First-principles data

Cd6SSe5 (P31m); DFT-HSE06; lattice parameter along the a axis 7.478 Å; length of lattice vector c 7.035 Å; ρ_calc 5.368 g/cc; average nearest-neighbor distance ⟨dNN⟩ 2.614 Å; minimum distance between any two atoms 2.557 Å
Fe5CoGa2 (Pbam); DFT-r2SCAN; lattice parameter along the a axis 5.157 Å; unit cell dimension b 10.32 Å; length of lattice vector c 3.628 Å; ρ_calc 8.211 g/cc; average nearest-neighbor distance ⟨dNN⟩ 2.556 Å
monoclinic In4(P2S6)3 (No. 14); DFT-PBE; lattice parameter along the a axis 7.759 Å; unit cell dimension b 10.692 Å; length of lattice vector c 18.559 Å; ∠(a, c) 105.53 °
Ge3Si5 (P-4m2); DFT-PBEsol; lattice parameter along the a axis 3.902 Å; length of lattice vector c 10.99 Å; ρ_calc 3.555 g/cc; average nearest-neighbor distance ⟨dNN⟩ 2.382 Å; smallest first-neighbour distance of silicon 2.363 Å; maximum first-shell bond length around silicon 2.396 Å
orthorhombic Cs2HgSn3S8 (No. 19); DFT-PBE; lattice parameter along the a axis 7.897 Å; unit cell dimension b 13.550 Å; length of lattice vector c 18.247 Å [observed: a = 7.667, b = 12.341, c = 17.901 Å (293 K, diffraction, on the paper's own axes)]
tetragonal Ba2Au5Ga (No. 107); DFT-r2SCAN; lattice parameter along the a axis 6.617 Å; length of lattice vector c 9.890 Å; ρ_calc 10.19 g/cc; average nearest-neighbor distance ⟨dNN⟩ 2.775 Å; minimum distance between any two atoms 2.549 Å
CoPt7 (Fm-3m), spins alternating (001) planes; DFT-PBEsol; lattice parameter along the a axis 7.757 Å; ρ_calc 20.27 g/cc; average nearest-neighbor distance ⟨dNN⟩ 2.742 Å
Ni4B3 (Pnma); optB88-vdW; lattice parameter along the a axis 11.988 Å; unit cell dimension b 3.000 Å; length of lattice vector c 6.598 Å [observed: a = 11.954, b = 2.982, c = 6.568 Å (diffraction, on the paper's own axes)]
alpha′-CoFe; DFT-PBEsol; lattice parameter along the a axis 2.800 Å; ρ_calc 8.685 g/cc; average nearest-neighbor distance ⟨dNN⟩ 2.425 Å; average distance between Co and its 8 nearest neighbours 2.425 Å [observed: a = 2.86 Å (wairauite), density = 8.2 g/cm³ (wairauite)]
trigonal Cs2PbF6 (No. 164); DFT-HSE06; lattice parameter along the a axis 6.501 Å; length of lattice vector c 5.125 Å; ρ_calc 5.196 g/cc; average nearest-neighbor distance ⟨dNN⟩ 2.315 Å; average distance between Cs and its 12 nearest neighbours 3.272 Å
C14H10Al2Cl4O4 (P-1); r²SCAN+D3(BJ); lattice parameter along the a axis 7.211 Å; unit cell dimension b 8.513 Å; length of lattice vector c 8.677 Å; ρ_calc 1.640 g/cc; average nearest-neighbor distance ⟨dNN⟩ 1.294 Å [observed: a = 7.189, b = 8.683, c = 8.918 Å (100 K, X-ray diffraction, on the paper's own axes)]
L11 PtPd (R-3m); DFT-PBEsol; lattice parameter along the a axis 2.749 Å; length of lattice vector c 13.50 Å; ρ_calc 17.00 g/cc; average nearest-neighbor distance ⟨dNN⟩ 2.749 Å
tetragonal W2FeB2 (No. 127); DFT-PBEsol; lattice parameter along the a axis 5.710 Å; length of lattice vector c 3.157 Å; ρ_calc 14.36 g/cc; average nearest-neighbor distance ⟨dNN⟩ 2.118 Å; smallest first-neighbour distance of tungsten 2.301 Å; maximum first-shell bond length around tungsten 2.328 Å [observed: a = 5.69, c = 3.162 Å (ordered U3Si2 type, high-temperature form, X-ray powder diffraction)]
Ti3MoSi4 (Cmc21); DFT-r2SCAN; lattice parameter along the a axis 7.326 Å; unit cell dimension b 9.890 Å; length of lattice vector c 6.395 Å; ρ_calc 5.045 g/cc; average nearest-neighbor distance ⟨dNN⟩ 2.461 Å; minimum distance between any two atoms 2.377 Å
rhombohedral CrNiF6 (No. 148), -2% (0001) biaxial strain; DFT-HSE06; lattice parameter along the a axis 4.971 Å; length of lattice vector c 13.35 Å; ρ_calc 3.918 g/cc; average nearest-neighbor distance ⟨dNN⟩ 1.839 Å; smallest first-neighbour distance of fluorine 1.816 Å; maximum first-shell bond length around fluorine 2.002 Å
pyrite-type MnTe2; SCAN; lattice parameter along the a axis 6.883 Å [observed: a = 6.95 Å (C2 (pyrite type), diffraction)]
trigonal InAl3P2Sb2 (No. 156); DFT-HSE06; lattice parameter along the a axis 4.179 Å; length of lattice vector c 13.78 Å; ρ_calc 3.993 g/cc; average nearest-neighbor distance ⟨dNN⟩ 2.517 Å; minimum distance between any two atoms 2.372 Å
hexagonal LiIO3; DFT-r2SCAN; lattice parameter along the a axis 5.476 Å; length of lattice vector c 5.143 Å; ρ_calc 4.521 g/cc; average nearest-neighbor distance ⟨dNN⟩ 1.864 Å; smallest first-neighbour distance of iodine 1.814 Å; maximum first-shell bond length around iodine 1.814 Å [observed: a = 5.478, c = 5.17 Å (diffraction), density = 4.5 g/cm³ (point group 6)]
hexagonal PbTe (No. 194); DFT-r2SCAN; lattice parameter along the a axis 4.543 Å; length of lattice vector c 7.929 Å; ρ_calc 7.845 g/cc; average nearest-neighbor distance ⟨dNN⟩ 3.288 Å; smallest first-neighbour distance of lead 3.288 Å; maximum first-shell bond length around lead 3.288 Å [observed: PbTe (cubic, Fm-3m): density = 8219 kg/m³ (300 K)]
hexagonal WMoS2Se2 (No. 187), Te_S center, 1 of 8 replaced; r²SCAN+D3(BJ); lattice parameter along the a axis 3.253 Å; length of lattice vector c 12.92 Å; average of the 3 shortest interatomic distances from the doping site 2.702 Å; relative variation of the volume per atom 3.109 %
fluorite-type PtAl2, Zn_Pt center, dopant: Zn, 12.5%; DFT-r2SCAN; lattice parameter along the a axis 5.906 Å; average of the 8 shortest interatomic distances from the doping site 2.591 Å; relative variation of the volume per atom 0.083 %
SrZn3Ga9 (P-1); DFT-r2SCAN; lattice parameter along the a axis 5.102 Å; unit cell dimension b 6.693 Å; length of lattice vector c 8.024 Å